Computed values

In experiments on BaFe2(P2O7)2 (P-1), the volume is 13.36 Å³/atom (295 K, diffraction). We ran r²SCAN+U on BaFe2(P2O7)2 (P-1) and found that its mean atomic volume is 14 Å³/atom.
When Y2Te3 (R-3m) is calculated with a fit to the RPA's screening (on r²SCAN's bands), the reciprocal screening length is 1.18 Å⁻¹.
When the (001) surface of AlV3O9 (C2/c) (outermost layer half a plane of AlO, subsurface O, from the bulk band edges) is calculated with hybrid DFT (HSE06), the surface electron affinity (EA) is 5.2 eV.
When PdTe4 (C2) is calculated with r²SCAN+rVV10, the mean atomic volume is 27 Å³/atom.
We ran r²SCAN+U on Ba5Mn5O14 (Ama2) and found that its energy above the convex hull is 0.0 meV atom⁻¹ and its crystal density is 5.96 g/cc.
We ran r²SCAN shifted to the HSE06 gap on SrCaSmBiO6 (P-1) and found that its n(0) is 2.00, its electronic contribution to the dielectric constant is 3.99, its index of refraction at 589 nm is 2.06, its birefringence Δn at long wavelengths is 0.030, its birefringence value (Δn) at λ = 589 nm is 0.032 and its Abbe number is 23.
We ran hybrid DFT (HSE06) on CsC (P-62m) and found that its theoretical min. direct gap is 4.162 eV.
We ran HSE06 + spin-orbit coupling on electrons in RbGaH2AsO4F3 (C2/c) and found that its thermoelectric power (TEP) at 600 K with doping of 1e+18 per cubic centimetre is -501 μV/K, its thermoelectric power (TEP) at 600 K with doping of 1e+19 per cubic centimetre is -306 μV/K and its thermoelectric power (TEP) at 600 K with doping of 1e+20 per cubic centimetre is -130 μV/K.
When the (11-1) surface of SrRuO3 (P21/m) (ending in O over O) is calculated with DFT (r2SCAN), the E − E_VBM of occupied surface states is 0.40 eV, the unoccupied surface-state position below the conduction band edge is 0.30 eV and the direction-averaged surface stress (tensile positive) is 0.9 N/m.
We ran DFT (r2SCAN) on Y4InSn3 (Pmm2) and found that its interband ε2 at 3 eV is 13 and its interband ε2 at 5 eV is 10.
We ran DFT (r2SCAN) on SrRh2Ge2 (I4/mmm) and found that its unscreened plasma energy ħω_pl is 4.1 eV, its rms Fermi velocity is 0.68 ×10⁶ m/s, its N_↑(EF) + N_↓(EF) is 0.26 per eV per atom, its electron–phonon mass-enhancement parameter λ is 0.21, its electron-phonon coupling parameter for transport is 0.22 and its phonon energy at 50% of the integrated transport EPC strength λtr is 15 meV.
When Ru4AgGa5 (P4/mmm) is calculated with DFT (r2SCAN), the first-neighbor distance r(Ru–Ga) is 2.51 Å and the first-neighbor distance r(Ag–Ga) is 2.80 Å.
When EuClF (P4/nmm) (temp. 300 K) is calculated with DFT (r2SCAN), the lattice contribution to the thermal conductivity along a within one grain of size 100 nm is 2.7 W m⁻¹ K⁻¹, the phonon thermal conductivity in the b direction inside one 100 nm grain is 2.7 W m⁻¹ K⁻¹ and the lattice thermal conductivity along the c axis within a single 100 nm grain is 1.4 W m⁻¹ K⁻¹.
When Ba2La2Se5 (Cmce) (temp. 600 K) is calculated with r²SCAN+rVV10, the median mean free path (MFP) of heat-conducting phonons is 8.4 nm, the median group velocity of heat-carrying phonons is 2.0 km s⁻¹ and the median phonon scattering time for heat-carrying modes is 3.5 ps.
We ran r²SCAN+rVV10 on the SrF2(110)/CuInS2(101) interface, coincidence cell 2 and found that its work of separation is 0.470 J m-2, its shortest nearest-neighbour distance across the interface is 2.08 Å and its interface dipole barrier is -1.20 eV.
When KAgBe2F6 (C2/c) is calculated with DFT (r2SCAN), the formation energy from the elements is -3.0 eV atom⁻¹.